Calculated properties

- Zn₇S₅SeTe in R3m: MACE-MPA-0 (machine-learned potential) volume per atom 18.0 Å³ per atom
- KAgThS₃ in Cmcm: r²SCAN+rVV10 volume per atom 25.6 Å³ per atom
- Nb₄AlC₃ MAX phase: revTPSS volume per atom 12.9 Å³ per atom
- Be₂GaAl₅Si₂N₁₀ in P2₁: r2SCAN meta-GGA volume per atom 9.7 Å³ per atom
- β-cristobalite-type germanium dioxide in I-42d, +2.4% uniaxial strain along [001]: r2SCAN meta-GGA volume per atom 16.1 Å³ per atom [measured: unstrained GeO2 (P42/mnm): volume 9.26 Å³/atom (diffraction)]
- VO in R-3m: LDA+SOC volume per atom 8.3 Å³ per atom [measured: VO (Fm-3m): volume 8.74 Å³/atom (diffraction)]
- LaCo₃Pd₂ in Cmmm, -2% uniaxial strain along [010]: HISS volume per atom 17.5 Å³ per atom
- Al8N2P4SbAs in Amm2, -0.75% uniaxial strain along [001]: r2SCAN meta-GGA volume per atom 18.5 Å³ per atom
- La₃ScO₆ in R-3: r2SCAN meta-GGA volume per atom 16.5 Å³ per atom
- SnGe4Se3Te2 in I4mm, +2% biaxial strain in the (110) plane: DFT (PBEsol) volume per atom 25.7 Å³ per atom
- CePd₂In₈ in C2/m: PET-OMat-S (machine-learned potential) volume per atom 24.2 Å³ per atom
- SrCu2GaSe4 in I-42m: r2SCAN meta-GGA volume per atom 22.8 Å³ per atom
- BaZr₄Se₈ in R-3m: r²SCAN+rVV10 volume per atom 29.6 Å³ per atom
- CoAl₂SO₈ in Cmmm, +0.8% biaxial strain in the (001) plane: HSE06 hybrid DFT volume per atom 8.4 Å³ per atom
- ordered Sn₀.₅Ge₀.₅ in P-3m1, at 1 GPa: GFN1-xTB (tight binding) volume per atom 28.0 Å³ per atom
- TaRhZn in P4/nmm: r2SCAN meta-GGA volume per atom 15.1 Å³ per atom
- CsNaTiO3 in Cmcm: r2SCAN meta-GGA volume per atom 15.7 Å³ per atom
- Cu₄TiSe₄ in I-42m: r²SCAN+rVV10 volume per atom 19.4 Å³ per atom
- Ta₅Pt in C2/m, -0.75% biaxial strain in the (100) plane: HSE06 hybrid DFT volume per atom 17.3 Å³ per atom
- YScCdAg in F-43m: DFT (PBEsol) volume per atom 22.2 Å³ per atom
- Hf₃Ru₂Ir in P4/mmm: r2SCAN meta-GGA volume per atom 17.0 Å³ per atom
- Hg2GeTe4 in I-4: MACE-MPA-0+D3(BJ) (machine-learned potential) volume per atom 32.2 Å³ per atom
- K₂SmTbO₄ in P2/m: r2SCAN meta-GGA volume per atom 16.6 Å³ per atom
- Hf2In2N in R-3m: MACE-MPA-0 (machine-learned potential) volume per atom 18.5 Å³ per atom
- Ba₆CeO₈ in Fm-3m: r2SCAN meta-GGA volume per atom 21.7 Å³ per atom
- modified-fluorite ruthenium dioxide: HSE06 hybrid DFT volume per atom 9.5 Å³ per atom [measured: RuO2 (P42/mnm): volume 10.46 Å³/atom (diffraction)]
- CaNiCuAl in R3m: r2SCAN meta-GGA volume per atom 18.6 Å³ per atom
- Li2Ni3(P2O7)2 in P21/c: r²SCAN+U volume per atom 10.7 Å³ per atom [measured: volume 10.59 Å³/atom (298 K, diffraction)]
- PdGeSe₄ in P2/m: r²SCAN+rVV10 volume per atom 22.6 Å³ per atom
- Mn₄SnTe₈ in R-3m: r²SCAN+rVV10 volume per atom 29.1 Å³ per atom
- K₂NbF₄ in I4/mmm: r2SCAN meta-GGA volume per atom 17.3 Å³ per atom
- UFeSi in Pnma: r2SCAN meta-GGA volume per atom 16.6 Å³ per atom [measured: volume 16.23 Å³/atom (diffraction)]